{"compound": "AlSc2N3", "space_group": "C2/m, monoclinic", "method": "r²SCAN", "atomic volume [Å³ per atom]": 10}
{"compound": "Na4FrI5", "space_group": "C2/m, monoclinic", "method": "r2SCAN+rVV10", "atomic volume [Å³ per atom]": 38}
{"compound": "C13H10O3", "space_group": "P-1, triclinic", "method": "r2SCAN+SOC", "VB spin splitting [meV]": 0.00, "spin-splitting parameter α of the valence band [eV Å]": 0.00, "conduction-band spin splitting [meV]": 0.00, "spin-splitting coefficient αCB [eV Å]": 0.00}
{"compound": "C4H6Cl10Si4", "space_group": "P-1", "experiment": "a = 6.19, b = 8.397, c = 9.041 Å (single crystal, 293 K, single-crystal X-ray diffraction, on the paper's own axes)", "method": "HSE06+D3", "cell parameter a [Å]": 6.335, "lattice parameter b [Å]": 8.427, "c lattice constant [Å]": 9.207, "volumetric mass density [g cm⁻³]": 1.812, "average distance from each atom to its closest neighbor [Å]": 1.615}
{"compound": "BiF3(100) with a SrCuAs(0001) overlayer", "method": "r2SCAN+rVV10", "ideal work of separation (W_sep) [J m-2]": 2.33, "minimum interfacial distance [Å]": 2.21, "interface dipole potential [eV]": -3.23}
{"compound": "TlHSe", "space_group": "Pm, monoclinic", "method": "rev-vdW-DF2", "atomic volume [Å³ per atom]": 24}
{"compound": "AlF (aluminum monofluoride)", "space_group": "P3, trigonal", "method": "r²SCAN", "volumetric mass density [g cm⁻³]": 2.93, "energy above the convex hull of competing phases [meV atom⁻¹]": 55, "cohesion energy [eV/atom]": 4.76, "DOS at the Fermi level [per eV per atom]": 0.12}
{"compound": "monoclinic Cu2SiS3", "system": "biaxial ε∥ = -1.5%, (001) plane", "method": "GGA-PBEsol", "minimum optical phonon frequency ω_min at the Γ point (imaginary modes negative) [cm-1]": 69.49}
{"compound": "Cd2SeS", "space_group": "P3m1, trigonal", "system": "temperature: 300, mass of: Se, mass: 127.6", "method": "Boltzmann equation in r2SCAN+rVV10, with Se's mass set to 127.6", "Tr(κph)/3 at T = 300 K from the phonon Boltzmann equation at the r2SCAN level, with one atomic species assigned a different mass [W/(m·K)]": 4.93, "lattice thermal conductivity along the most conductive direction at 300 K (BTE, r2SCAN, atomic mass of one element changed) [W/(m·K)]": 5.21, "minimum over directions of the lattice thermal conductivity κl at 300 K from r2SCAN Boltzmann transport with mass substitution on one element [W/(m·K)]": 4.36, "κ_lat anisotropy ratio (max/min) at 300 K from the r2SCAN phonon BTE with mass substitution on a single element": 1.19, "isotopically pure average lattice thermal conductivity at 300 K (r2SCAN, BTE, one element's mass changed) [W/(m·K)]": 5.03, "mean phonon Γ/ω at 300 K (r2SCAN BTE, atomic mass of one species altered) [%]": 1.94}
{"compound": "Sn in place of Ga at the interface of Pt(311) on GaN(10-10)", "system": "2.02×10¹⁴ per cm²", "method": "HSE06", "remark": "a lone dopant may differ; an idealized interface; the same calculation in r2SCAN failed its lab check on Si and Ge", "barrier height for electrons (ΦB,n) [eV]": 1.66, "φB,p [eV]": 1.53}
{"compound": "SrHfO3", "space_group": "Pnma", "experiment": "formation enthalpy -426.26 kcal/mol, or -3.6969 eV/atom (298 K)", "method": "optB88-vdW", "enthalpy of formation [eV/atom]": -3.7}
{"compound": "CaRu2GeP", "space_group": "I4mm", "method": "r²SCAN", "bulk modulus [GPa]": 120}
{"compound": "SnSr2S3Se", "space_group": "Ama2, orthorhombic", "method": "GGA-PBEsol", "S-wave velocity of the polycrystalline material [km s⁻¹]": 1.856, "Debye temperature (elastic) [K]": 205.5}
{"compound": "monolayer HfS2 stacked on monolayer BiI3", "method": "r2SCAN+rVV10", "Eb [meV/Å^2]": 10.8, "interlayer spacing [Å]": 3.55, "interface dipole energy [eV]": 0.0666}
{"compound": "Ru3MoSc2", "space_group": "Cmmm, orthorhombic", "method": "r²SCAN", "bulk modulus [GPa]": 188}
{"compound": "InNbTaC", "space_group": "P-3m1, trigonal", "method": "r²SCAN", "real part ε1 of the complex permittivity for 633 nm light": 9.0, "imaginary permittivity ε″ at 633 nm": 16}